Ti [Im-3m] | DFT-LDA | V/N: 15.8 Å^3/atom; vs lab value: volume = 17.68 Å³/atom (298 K, diffraction)
MnCu3Zn4 [P4/mmm], -1.5% biaxial strain in the (100) plane | r²SCAN (remark: doubtful) | V/N: 12.9 Å^3/atom